When NaBa3NpO6 in R-3c is calculated with r2SCAN+U, the V/N is 17.8 Å³ per atom. When NaAl5Ti2O12 in Pbam is calculated with DFT-r2SCAN, the band-gap shift per unit pressure is 0.4 meV/GPa, the calculated bandgap volume deformation potential α_V is -0.07 eV, the calculated volume deformation potential of the minimum direct band gap is 0.03 eV and the hydrostatic bulk modulus is 169 GPa. We ran DFT-r2SCAN on CaCu4P2 in P42/mnm and found that its shortest Cu–P distance is 2.36 Å and its shortest Ca–P distance is 2.88 Å. When Sc2Ti2O5Se2 in I4/mmm is calculated with DFT-r2SCAN, the average electron effective mass is 0.98 mₑ. We ran DFT-r2SCAN on AgAu8Ga6 in R-3 and found that its ρ × λ (worst axis) is 13.6 ×10⁻¹⁶ Ω m². We ran DFT-r2SCAN on Zr2Cr4Al3C3 i-MAX phase and found that its ħω_p is 1.71 eV, its √⟨v_F²⟩ is 1.76 ×10⁵ m/s, its figure of merit ρ_0λ is 33.1 ×10⁻¹⁶ Ω m², its ω_p,min is 1.21 eV, its maximum plasma frequency is 1.92 eV and its ρ × λ (best axis) is 26.7 ×10⁻¹⁶ Ω m². When NdSF in P4/nmm (at 300 K) is calculated with DFT-r2SCAN, the κ_L is 5.6 W/(m·K), the isotopically pure lattice thermal conductivity is 5.6 W/(m·K), the κ_ph with boundary scattering for 100 nm grains is 3.9 W/(m·K), the lattice contribution to the thermal diffusivity is 2.7 mm²/s, the ρc_v is 2.09 MJ/(m³ K) and the heat-capacity-weighted anharmonic phonon linewidth as a percentage of frequency is 2.0. We ran r2SCAN with spin–orbit coupling on RbMnInI4 in P21/m and found that its magnetic anisotropy constant K is 0.097 MJ/m³ and its magnetocrystalline anisotropy (MCA) is 0.17 meV per magnetic atom. We ran DFT-r2SCAN on Y3CoZn2 in P4/mmm and found that its elastic stiffness coefficient c13 is 49.52 GPa, its elastic stiffness coefficient c33 is 101.3 GPa, its elastic stiffness coefficient c44 is 48.13 GPa, its largest local magnetic moment (spin contribution) is 1.510 Bohr magnetons, its ν (Hill average) is 0.259 and its longitudinal acoustic velocity (polycrystalline average) is 4.528 km/s. When Bi on Si's site next to interstitial F in diamond cubic Si in Fd-3m is calculated with DFT-HSE06, the total magnetization for charge state q = +2 is 0 Bohr magnetons and the total magnetization for charge state q = 0 is 0 Bohr magnetons. We ran AM05 on MgHg2Zn2S5 in R3m (remark: doubtful: it includes the strain energy of another functional's geometry) and found that its ΔE_f is -0.59 eV/atom. When a neutral Ni vacancy in NiIn5 in I4/mcm (24-atom cell, In-rich) is calculated with DFT-PBEsol, the defect formation energy is 0.45 eV. When P21/c Mg3P2O8(011) on R-3m RbNdS2(10-14) is calculated with r2SCAN+rVV10 with HSE06 band edges (remark: 4f levels left out), the barrier height for holes going from Mg3P2O8 to RbNdS2 is -2.71 eV and the barrier height for electrons going from RbNdS2 to Mg3P2O8 is 1.46 eV. When KAgHgBr6 in P1 is calculated with r2SCAN+rVV10 shifted to the HSE06 gap, the refractive index at 589 nm for light polarized at 50° to a is 1.89, the refractive index at 589 nm in a direction 34° from the b axis is 2.13 and the refractive index at 589 nm for light polarized at 45° to a is 3.18. We ran PBE0 on Li2WO4 (lithium tungsten oxide) in Fd-3m and found that its V/N is 10.8 Å³ per atom. In experiments on Li2WO4 (C2/c), the volume is 10.36 Å³/atom (diffraction). We ran DFT-r2SCAN on FeAu3 in P4/mmm and found that its imaginary part of the interband dielectric function at 0.5 eV is 98, its imaginary part of the interband dielectric function at 0.75 eV is 58, its imaginary part of the interband dielectric function at 1 eV is 50, its imaginary part of the interband dielectric function at 1.25 eV is 31, its imaginary part of the interband dielectric function at 1.5 eV is 24 and its imaginary part of the interband dielectric function at 2 eV is 15. When the tetragonal CuBSe2(101)/tetragonal In2S3(001) heterojunction is calculated with r2SCAN+rVV10 with HSE06 band edges, the barrier height for holes going from CuBSe2 to In2S3 is 1.80 eV and the barrier height for electrons going from In2S3 to CuBSe2 is 2.22 eV. When Sr2ZrTiO6 in I4/m is calculated with DFT-r2SCAN, the shortest Ti–O distance is 1.96 Å, the shortest Zr–O distance is 2.08 Å and the shortest Sr–O distance is 2.62 Å. When Cs2NaMnF6 in I4/mmm (at 300 K) is calculated with r2SCAN+U, the grain-interior phonon thermal conductivity parallel to a at 100 nm grain size is 1.2 W/(m·K), the single-grain lattice thermal conductivity κ_l (b axis, 100 nm grain) is 1.2 W/(m·K) and the intragrain lattice thermal conductivity along c for a grain size of 100 nm is 1.4 W/(m·K). We ran mBJ on GeSe2 in I-42d (at 8 GPa) and found that its harmonic mean of the directional hole effective masses is 0.373 mₑ. We ran r2SCAN+rVV10 on Rb2LiAsI6 in I4 and found that its EFG tensor eigenvalue V_zz for Rb is -1.61 ×10²¹ V/m², its η of the EFG at Rb is 0.41, its Rb quadrupolar coupling constant C_Q (absolute value) is 5.21 MHz, its max. NQR freq. (Rb) is 2.68 MHz, its EFG tensor eigenvalue V_zz for Li is 0.03 ×10²¹ V/m² and its η of the EFG at Li is 0.00. When the (010) facet of Co2GeSi in P21 (no spin) is calculated with DFT-r2SCAN, the surface formation energy is 1.69 J m-2. When Pd2CuSb in Fm-3m is calculated with DFT-r2SCAN (remark: metallic, and in good metals electrons carry most of the heat), the K/μ is 7.01, the speed of longitudinal sound waves is 4.01 km/s, the transverse sound velocity is 1.39 km/s, the v_m is 1.58 km/s, the characteristic Debye temperature Θ is 188 K and the glass limit of κ_lat is 0.60 W/(m·K). When a substitutional Al impurity at the Ti site in non-crystalline O-Sr-Ti (20 at.% Sr and 20 at.% Ti, balance O) (mean over sites) is calculated with DFT-HSE06 (remark: this method missed its lab check; a learned potential made the glass; often inside a band), the vertical (Franck–Condon) -1 → 0 transition level above the VBM is -0.02 eV and the E_CBM − ε_vert(-1→0) is 4.87 eV. When La2IrGa10 in I4/mmm is calculated with DFT-r2SCAN, the ΔE_f is -0.60 eV/atom. When BaSr4Sc in Amm2 is calculated with r2SCAN+SOC (remark: doubtful: it includes the strain energy of another functional's geometry), the ΔE_f is 0.24 eV/atom. We ran CHGNet 0.3.0 (machine-learned potential) on ScMoO2 in R-3m and found that its elastic stiffness coefficient c44 is 13.90 GPa, its ν (Hill average) is 0.347, its longitudinal acoustic velocity (polycrystalline average) is 5.291 km/s, its transverse elastic wave velocity in the polycrystal is 2.562 km/s and its Debye temperature from elastic constants is 349.8 K. We ran r2SCAN+rVV10 on C5H11Cl2NO2PtS in P1 and found that its mean Bader atomic volume of nitrogen is 10.2 Å³, its mean Bader atomic volume of hydrogen is 5.1 Å³, its mean Bader atomic volume of platinum is 20.8 Å³, its mean Bader atomic volume of carbon is 8.0 Å³, its mean Bader atomic volume of oxygen is 17.5 Å³ and its mean Bader atomic volume of sulfur is 18.2 Å³. When C12H18Co3N4O18 in P-1 is calculated with r2SCAN+U+rVV10 shifted to the HSE06 gap, the long-wavelength limit of the optical refractive index n_∞ is 1.76, the high-frequency relative permittivity is 3.10, the refractive index at a wavelength of 589 nm is 1.82, the long-wavelength refractive-index anisotropy is 0.354, the optical birefringence at 589 nm is 0.401 and the Abbe number is 14. We ran a hybrid's calculation of manganese's light (HSE06 ΔSCF on r2SCAN+U's structure, scaled to measurement) on triclinic dimagnesium diborate and found that its emission energy E_em of Mn²⁺ is 1.961 eV. When YCuS2 in P212121 is calculated with DFT-r2SCAN, the n-type DOS effective mass is 0.64 mₑ, the effective DOS N_c (T = 300 K) is 1.3e+19 cm^-3, the energy separation to the next conduction band is 0.21 eV, the m_h* is 1.4 mₑ, the valence-band density-of-states effective mass is 1.6 mₑ and the effective density of states in the valence band at 300 K is 5.1e+19 cm^-3. We ran SOGGA on a neutral C-site vacancy (next to 3 Si and 1 Sn) in Sn2Si5C2Ge5 in P1 (28-atom cell) and found that its DOS near E_F (about ±0.4 eV) is 0.219 states/eV per atom.